First-principles data

NaSc2PaS6 (R3) / r²SCAN / cell volume per atom: 23 Å³/atom
Pb3CdSe4 (I4/mmm), under 6 GPa / r²SCAN / cell volume per atom: 26 Å³/atom
SbInS3 (R3c) / revTPSS / cell volume per atom: 25 Å³/atom
KMg4PAs2 (P4/mmm) / r²SCAN / cell volume per atom: 25 Å³/atom
NiGa2Al6 (P-62m) / HSE / cell volume per atom: 16 Å³/atom
Tl2Si2O7 (C2/m) / r²SCAN / cell volume per atom: 13 Å³/atom
ordered BaIn2Sn1.5Ge0.5 (P-4m2) / r²SCAN / cell volume per atom: 31 Å³/atom
δ3-molybdenum mononitride / r²SCAN / cell volume per atom: 10 Å³/atom; vs experiment: volume 10.01 Å³/atom (diffraction)